Calculated properties

* monoclinic Y4Mg3In14Sn3N24 (Cm): r2SCAN meta-GGA net magnetic moment μ 0.00 μ_B/atom
* rhombohedral Pd2Cu3Ni2 intermetallic (R3m): GGA-PBEsol net magnetic moment μ 0.11 μ_B/atom
* cubic niobium manganese carbide Nb2Mn21C6 (Fm-3m): r2SCAN meta-GGA net magnetic moment μ 0.45 μ_B/atom
* 1T-chromium ditelluride (P-3m1): r2SCAN meta-GGA (remark: the magnetic order is undecided) net magnetic moment μ 0.86 μ_B/atom; vs lab value: saturation moment per atom 0.7 μB (magnetisation)
* monoclinic Pd15PtGe5Te6 (Cm): r2SCAN meta-GGA net magnetic moment μ 0.00 μ_B/atom
* rhombohedral nickel platinum fluoride NiPtF6 (R-3), -0.75% biaxial strain in the (10-10) plane: HSE06 hybrid DFT net magnetic moment μ 0.25 μ_B/atom; vs lab value: unstrained NiPtF6 (LiSbF6 type, R-3): saturation moment per atom 0.136 μB (4.2 K, magnetization vs 1/H)
* orthorhombic magnesium beryllium oxide MgBe3O4 (Pna21): HSE06 hybrid DFT net magnetic moment μ 0.00 μ_B/atom
* orthorhombic vanadium cobalt nickel silicide V3CoNi2Si3 (Pnma): r2SCAN meta-GGA net magnetic moment μ 0.00 μ_B/atom